Calculated properties

Q: What does r²SCAN+rVV10 give for Ag2Ga2Te3S (C2) (remark: without LO-TO splitting)?
A: The highest phonon wavenumber at q = 0 (without LO–TO splitting) is 321 cm-1.

Task: estimate the r2SCAN result for PtSiS (Pca21) (remark: without LO-TO splitting).
Answer: highest phonon wavenumber at q = 0 (without LO–TO splitting) 452 cm-1

Q: What does HSE06+D3(BJ) give for ordered Zr0.5Ti0.5S3 (Pm) (+3.6% shear deformation between [010] and [001]) (remark: without LO-TO splitting)?
A: The highest phonon wavenumber at q = 0 (without LO–TO splitting) is 592 cm-1.

Task: estimate the MACE-MPA-0 (machine-learned potential) result for Nb6WPd (I4/mmm) (remark: without LO-TO splitting).
Answer: highest phonon wavenumber at q = 0 (without LO–TO splitting) 218 cm-1

Task: estimate the r2SCAN result for Cs2MnFe(CN)6 (Fm-3m) (remark: has imaginary modes; without LO-TO splitting).
Answer: highest phonon wavenumber at q = 0 (without LO–TO splitting) 2183 cm-1

Q: What does r²SCAN+U give for AgZnCrF6 (P-31c) (remark: without LO-TO splitting)?
A: The highest phonon wavenumber at q = 0 (without LO–TO splitting) is 582 cm-1.

Task: estimate the r²SCAN+rVV10 result for YInTe3 (Ama2) (remark: without LO-TO splitting).
Answer: highest phonon wavenumber at q = 0 (without LO–TO splitting) 189 cm-1

Task: estimate the PBEsol result for ordered Mg0.25Cd0.75S (R3m) (-4.5% (10-10) biaxial strain) (remark: without LO-TO splitting).
Answer: highest phonon wavenumber at q = 0 (without LO–TO splitting) 377 cm-1

Task: estimate the PBEsol result for Cd4SnSiO8 (I-4) (on the lattice of Zn4SnSiO8) (remark: without LO-TO splitting).
Answer: highest phonon wavenumber at q = 0 (without LO–TO splitting) 876 cm-1

Q: What does PET-OMat-S (machine-learned potential) give for Ti2WNi (P4/mmm) (remark: without LO-TO splitting)?
A: The highest phonon wavenumber at q = 0 (without LO–TO splitting) is 297 cm-1.

Task: estimate the r2SCAN result for ZnB2O4 (C2/c) (remark: without LO-TO splitting).
Answer: highest phonon wavenumber at q = 0 (without LO–TO splitting) 1135 cm-1

Q: What does PET-OMat-S (machine-learned potential) give for beta1-Cu3Al (Fm-3m) (+1.5% strain applied along the [111] axis) (remark: without LO-TO splitting)?
A: The highest phonon wavenumber at q = 0 (without LO–TO splitting) is 287 cm-1.

Q: What does Stillinger-Weber (force field) give for ordered Cd0.25Hg0.75Te (I-42m) (remark: without LO-TO splitting)?
A: The highest phonon wavenumber at q = 0 (without LO–TO splitting) is 187 cm-1.

Task: estimate the r2SCAN result for CuAuS4 (P2/c) (remark: without LO-TO splitting).
Answer: highest phonon wavenumber at q = 0 (without LO–TO splitting) 463 cm-1

Q: What does PET-MAD-S 1.6 (machine-learned potential) give for ordered CdSe0.8Te0.2 (R-3m) (remark: without LO-TO splitting)?
A: The highest phonon wavenumber at q = 0 (without LO–TO splitting) is 162 cm-1.

Task: estimate the r2SCAN result for Fr2KGa3F12 (R-3m) (remark: has imaginary modes; without LO-TO splitting).
Answer: highest phonon wavenumber at q = 0 (without LO–TO splitting) 595 cm-1

Q: What does PBEsol give for zircon (ZrSiO4) (+3% (110) biaxial strain) (remark: without LO-TO splitting)?
A: The highest phonon wavenumber at q = 0 (without LO–TO splitting) is 950 cm-1.
As measured, unstrained ZrSiO4 (zircon, tetragonal, I41/amd) has a highest zone-centre phonon of 1008 cm⁻¹ (Raman spectroscopy).

Q: What does PET-OMAD-S (machine-learned potential) give for chalcopyrite CdGeAs2 (I-42d) (+1.2% shear deformation between [001] and [110]) (remark: without LO-TO splitting)?
A: The highest phonon wavenumber at q = 0 (without LO–TO splitting) is 257 cm-1.
As measured, CdGeAs2 (I-42d) has a highest zone-centre phonon of 274 cm⁻¹ (at room temperature, by Raman scattering, on a slice of an ingot).

Task: estimate the LDA result for ordered Sr0.5Ca0.5Cd (Fm-3m) (constrained to the SrCaAg2 lattice) (remark: without LO-TO splitting).
Answer: highest phonon wavenumber at q = 0 (without LO–TO splitting) 183 cm-1

Q: What does MACE-MPA-0 (machine-learned potential) give for Co3Au3Sn2 (P-4m2) (remark: without LO-TO splitting)?
A: The highest phonon wavenumber at q = 0 (without LO–TO splitting) is 182 cm-1.

Q: What does PBEsol give for Ti5Cu (P4/mmm) (remark: without LO-TO splitting)?
A: The highest phonon wavenumber at q = 0 (without LO–TO splitting) is 261 cm-1.

Task: estimate the r2SCAN result for VAu (P4/nmm) (constrained to the TiAu lattice) (remark: doubtful; without LO-TO splitting).
Answer: highest phonon wavenumber at q = 0 (without LO–TO splitting) 241 cm-1

Q: What does r²SCAN+D3(BJ)-ATM give for K2HfCl2I4 (C2/m) (remark: without LO-TO splitting)?
A: The highest phonon wavenumber at q = 0 (without LO–TO splitting) is 298 cm-1.

Q: What does PBEsol give for KLa2NbO6 (C2/m) (remark: without LO-TO splitting)?
A: The highest phonon wavenumber at q = 0 (without LO–TO splitting) is 784 cm-1.